According to HSE06 hybrid DFT, Pt2SeBr2 (I-4m2) has a theoretical band gap of 1.98 eV. According to r2SCAN meta-GGA, MnO (I-4m2) has a largest atomic moment of 3.86 μB, a magnetisation of 0.00 T and a lead of parallel spins over the best other order of -277 meV per magnetic atom. As measured, MnO (phase not stated) has an ordered moment of 4.58 μB (for Mn, type-II antiferromagnetic phase). According to DFT (PBEsol), RuNi (P-3m1) has a formation energy of 0.11 eV per atom. According to r2SCAN+D3, NaNH2 (C2/c) has a formation energy of -0.44 eV per atom. As measured, NaNH2 (Fddd) has a formation enthalpy of -118.8 kJ/mol (298 K). At the DFT (PBE) level, rock-salt KBr (Fm-3m) (at 6 GPa) (remark: without LO-TO splitting) shows a highest zone-center phonon of 169 cm⁻¹. Experimentally, KBr (Fm-3m) has a highest zone-centre phonon of 115 cm⁻¹ (film, far-infrared transmission). According to DFT (PBEsol), β-Pd3Mg has a bulk modulus of 152 GPa. According to r2SCAN meta-GGA, RaAl2O4 (I-4) has a density of 4.90 g/cm³, an energy above competing phases of 56 meV/atom and a cohesive energy of 6.09 eV/atom. According to r2SCAN meta-GGA, VWP (Pnma) has a volume of 13.2 Å³ per atom. At the vdW-DF3-opt2 level, Ga3As2SCl (Pmn21) shows a volume of 24.1 Å³ per atom. According to DFT (PBEsol), Ga2AlAs2Sb (I-4m2) has an elastic constant C33 of 95.08 GPa, an elastic constant C44 of 46.41 GPa, a Poisson's ratio (Hill average) of 0.256, a Vickers hardness (empirical estimate) of 5.558 GPa, a longitudinal speed of sound in a polycrystal of 4.779 km/s and a transverse speed of sound in a polycrystal of 2.736 km/s. According to r2SCAN meta-GGA, Mg3Au (P63cm) has a density of 5.64 g/cm³, an energy above competing phases of -37 meV/atom, a cohesive energy of 2.57 eV/atom and a states at Fermi level of 0.28 per eV per atom. At the DFT (PBEsol) level, Cu3Au-type ZrIr3 (+3% (001) biaxial strain, out-of-plane dimension fixed) shows a resistivity from phonons at 300 K (in the basal plane) of 13.53 μΩ cm, a resistivity from phonons at 300 K (along c) of 12.59 μΩ cm, an electron-phonon coupling constant λ of 0.419 and an electrons' mean free path at 300 K of 7.995 nm. According to r2SCAN meta-GGA, NiPtSn2 (P-6m2) has a magnetic moment of 0.00 μB per atom. At the r2SCAN+D4 level, AgBiP2S6 (P-1) shows a density of 4.30 g/cm³ and an energy above competing phases of -25 meV/atom. At the PET-OMat-S (machine-learned potential) level, HfTi3Al2C2 (P3m1) shows a shear modulus (Hill average) of 102.4 GPa, a Young's modulus (Hill average) of 244.7 GPa, an elastic constant C11 of 276.2 GPa, an elastic constant C12 of 66.67 GPa, an elastic constant C13 of 59.25 GPa and an elastic constant C33 of 277.3 GPa. According to RPBE, the (001) surface of Y2SbSe (P4/mmm) has an adsorption energy of O by RPBE of -1.33 eV. According to r2SCAN meta-GGA, Ca3HgTl (I4/mcm) has a formation energy of -0.46 eV per atom. According to DD-r2SCANH with spin-orbit coupling, Cs2AgGaBr6 (P4/mmm) has an excess of the least direct gap over the band gap by DD-r2SCANH of 1.01 eV. According to r2SCAN+rVV10, In7N5 (P3m1) has a density of 6.93 g/cm³, an energy above competing phases of 49 meV/atom, a cohesive energy of 3.62 eV/atom and a states at Fermi level of 0.08 per eV per atom. According to PET-OMat-S (machine-learned potential), B1 LaS ((001) plane strained biaxially by -1.6%) has a lowest optical phonon at the zone centre (negative if imaginary) of 245.3 cm⁻¹. At the PBE+U level, Pb2FeO3Cl (P2/m) shows a density of 6.91 g/cm³. At the DFT (PBEsol) level, TaWVRu (F-43m) shows a lowest optical phonon at the zone centre (negative if imaginary) of 163.4 cm⁻¹, an electron-phonon coupling constant λ of 0.266 and an electrons' mean free path at 300 K of 13.68 nm. According to DFT (PBEsol), CaMg2Sb2 (P-3m1) ((0001) plane strained biaxially by -0.5%) has a lowest optical phonon at the zone centre (negative if imaginary) of 78.05 cm⁻¹, a mean lattice thermal conductivity at 300 K of 5.192 W/(m K), a lattice thermal conductivity across the c axis at 300 K of 5.152 W/(m K), a lattice thermal conductivity along the c axis at 300 K of 5.273 W/(m K) and a mean lattice thermal conductivity at 300 K with a single isotope of each element of 5.250 W/(m K). In the lab, unstrained CaMg2Sb2 (P-3m1) shows a thermal conductivity of 4.55 W/(m K) (polycrystal, 295 K, laser flash). At the r2SCAN meta-GGA level, URhAl (P-62m) shows a density of 10.77 g/cm³, a cohesive energy of 5.53 eV/atom and a states at Fermi level of 0.77 per eV per atom. At the r2SCAN meta-GGA level, Ti6BGa2 (P-62m) shows a density of states within about 0.4 eV of the Fermi level of 0.921 states/eV per atom. According to PET-OMat-S (machine-learned potential), HfMoC (P3m1) has an elastic constant C44 of 66.76 GPa, a Poisson's ratio (Hill average) of 0.317, a longitudinal speed of sound in a polycrystal of 5.249 km/s, a transverse speed of sound in a polycrystal of 2.719 km/s and an elastic Debye temperature of 374.4 K. According to PET-OMat-S (machine-learned potential), LaAl2Ga2 (P-3m1) has a formation energy of -0.31 eV per atom. According to HSEsol, a nanosheet of MoSTe (2L, θ = 180°, S atop Mo) has a theoretical band gap of 0.35 eV. According to r2SCAN+U, Na5Ti3O8 (F222) has a volume of 10.8 Å³ per atom. At the r2SCAN+rVV10 level, Be4SeF6 (F-43m) shows a magnetic moment of 0.00 μB per atom. At the r2SCAN meta-GGA level, K2NaAlP2 (Ibam) shows a density of 2.09 g/cm³, an energy above competing phases of -62 meV/atom and a cohesive energy of 2.90 eV/atom. Experiment gives K2NaAlP2 (phase not stated) a density of 2.1 g/cm³ (orthorhombic, X-ray density). According to PBE0@PBE, the (0 0 1) facet of Li4NH (I41/a) (thickness t = 4.9 Å) has a surface electron affinity of 1.01 eV.